Sc2NiSi4 (space group Ibam); SevenNet-l3i5 (machine-learned potential); lowest zone-center optical phonon frequency (negative if imaginary): -186.7 cm-1
HgSbP (space group P3m1, no. 156); r2SCAN+rVV10; theoretical VBM–CBM gap: 0.0 eV
yttrium scandium nitride Y2ScN3 (space group Cmc21, no. 36), neutral vacant yttrium site (Va_Y), pure-element reservoirs, 36-atom supercell; mBEEF (remark: doubtful: it includes the strain energy of another functional's geometry); formation energy E_f: 9.4 eV
lanthanum zinc nitride La3ZnN (space group R-3c, no. 167), (11-20)-oriented surface, 7.0 Å thin film; r2SCAN+D3(BJ); theoretical VBM–CBM gap: 0.0 eV
VSe2/ML ZrS3 junction; r2SCAN+rVV10 with HSE06 band edges (remark: this method failed a lab check: a barrier's change between two contacts, against spectra); barrier height Φ_Bn: 0.511 eV; barrier height Φ_Bp: 1.51 eV
MgHfPdZn (space group F-43m); r²SCAN (remark: metallic, and in good metals electrons carry most of the heat); ratio of bulk to shear moduli (K/G): 2.59; speed of sound (longitudinal): 4.42 km/s; S-wave velocity V_S: 2.23 km/s; average speed of sound: 2.50 km/s; Debye characteristic temperature: 290 K; minimum lattice thermal conductivity: 0.75 W/mK
cerium neptunium nitride Ce5NpN6 (space group C2/m, no. 12); r²SCAN; theoretical VBM–CBM gap: 0.0 eV
BaZn3V2O8(OH)2 (space group R-3m), N on O's site, site 6c at 0 0 0.21; r2SCAN with HSE06 band edges (remark: By its imaginary polar vibration the perfect crystal would distort at 0 K, and these numbers are for the undistorted form); emission linewidth at room temperature for electron capture by the 0 charge state: 0.59 eV
intermetallic Sc4MgAg3 (space group Pmmm, no. 47); r²SCAN; stiffness coefficient c11: 103 GPa; stiffness coefficient c12: 64.2 GPa; stiffness coefficient c13: 64.4 GPa; stiffness coefficient c22: 130 GPa; stiffness coefficient c23: 34.1 GPa; stiffness coefficient c33: 133 GPa
interface between Mo3Si and Ge(111); r²SCAN; interfacial energy γ: 1.57 J/m²
V3O4F2 (space group P1, no. 1); r2SCAN+U; magnetization M: 0.6 Bohr magnetons per atom
intermetallic Y2RhAu3Al4 (space group P-4m2, no. 115); r²SCAN; absorption cross section per unit volume of a small sphere in water from 400 to 700 nm: 22 μm²/μm³; absorption cross section per unit volume of a small sphere in water from 700 to 1350 nm: 6.3 μm²/μm³
BaCuFeF7 (space group Cc); r2SCAN+U; m_n* at 8° to the bc-plane normal: 38 m_0
Rb2NpO4(O2) (space group Immm, no. 71); HSE06; theoretical VBM–CBM gap: 2.6 eV
manganese arsenide Mn5As4 (space group Cmc21, no. 36); r²SCAN; Mn 3d partial density of states at the Fermi level per eV per Mn atom: 0.31; As 4s partial density of states at the Fermi level per eV per As atom: 0.017; As 4p partial density of states at the Fermi level per eV per As atom: 0.31
intermetallic MnGa4 (space group Im-3m, no. 229); AM05; E_f: -0.2 eV atom⁻¹
Y5Pt6 (space group Cmmm); r²SCAN; E_f: -1.3 eV atom⁻¹
intermetallic Sc6Co5Rh (space group Cmmm, no. 65); r²SCAN; bulk modulus B_0: 107 GPa
intermetallic ScPtGaAl (space group Cmc21, no. 36), germanium-on-aluminum substitution (Ge_Al), sublattice concentration 1/8; HSE06; average DOS within approximately ±0.4 eV of the Fermi level: 0.266 states/eV per atom
K4H3Cl (space group Cmmm, no. 65), neutral vacant potassium site (Va_K) (next to 1 Cl and 5 H), pure-element reservoirs, 48-atom supercell; MACE-MPA-0 (machine-learned potential); formation energy E_f: 0.7 eV
zirconium nickel germanide ZrNiGe (space group P21/m, no. 11); r²SCAN; shortest Ni–Ge bond length: 2.41 Å; shortest Zr–Ge bond length: 2.70 Å
YF3(001) (β-YF3 structure)–NiAl(110) interface; r2SCAN+rVV10; equilibrium interfacial distance d_0: 1.97 Å
BaCe(AsO4)2 (space group P-3, no. 147); r²SCAN; average QTAIM charge of Ba: 1.70 e; average QTAIM charge of Ce: 2.53 e; average QTAIM charge of As: 2.82 e; average QTAIM charge of O: -1.23 e
tin iodide SnI3 (space group R-3c, no. 167); r2SCAN+rVV10; transport spin polarization (negative if minority spins dominate): 0.00 %; square root of the Fermi-surface average of v_F²: 1.92 10⁵ m/s; minimum plasma frequency over all directions: 1.64 eV; resistivity–mean free path product: 35.5 10⁻¹⁶ Ω m²; best-axis resistivity scaling figure of merit ρ_0 × λ: 33.0 10⁻¹⁶ Ω m²; ρλ along the worst axis: 41.7 10⁻¹⁶ Ω m²
Fm-3m TaC(100) on I-4 BAsO4(100); r2SCAN+rVV10 (remark: this method failed a lab check: work of separation); work of interfacial separation: 1.76 J/m²
gamma-barium pentafluoroaluminate (space group P21, no. 4); r²SCAN; ΔE_hull: 9 meV per atom; cohesive energy per atom: 5.49 eV atom⁻¹; volumetric mass density: 4.59 g cm⁻³ [expt.: BaAlF5 (α, orthorhombic, P212121): density = 4.53 g/cm³ (powder)]
intermetallic NbRh3Sn2 (space group Imma, no. 74); r²SCAN; average interband ε₂ between 800 and 2500 nm: 42
Li3SmAt6 (space group C2/m, no. 12); HSE06 (remark: 4f levels left out); theoretical smallest direct band-gap energy E_g,dir: 3.48 eV
BaGe(AsO4)2 (space group C2/m, no. 12); r²SCAN; per-axis rms displacement of Ba atoms from equilibrium at 298 K: 0.109 Å; per-axis rms displacement of Ge atoms from equilibrium at 298 K: 0.071 Å; per-axis rms displacement of As atoms from equilibrium at 298 K: 0.071 Å; per-axis rms displacement of O atoms from equilibrium at 298 K: 0.100 Å
potassium manganese bromide K6Mn3Br14 (space group P3, no. 143); r2SCAN+U+rVV10; average QTAIM charge of K: 0.85 e; average QTAIM charge of Mn: 1.35 e; average QTAIM charge of Br: -0.65 e
rutile hafnium oxide; GGA-PBEsol; V/N: 12 Å3/atom [expt.: HfO2 (P21/c): volume = 11.53 Å³/atom (diffraction)]
silver cadmium indium sulfide AgCdInS3 (space group Cm, no. 8); r2SCAN+rVV10 and r2SCAN (remark: signs depend on the cell's orientation); piezoelectric coefficient d11: 10.1 pC/N; piezoelectric coefficient d12: -3.7 pC/N; piezoelectric coefficient d13: -6.7 pC/N; piezoelectric coefficient d15: -7.0 pC/N; piezoelectric coefficient d24: 10.4 pC/N; piezoelectric coefficient d26: -10.2 pC/N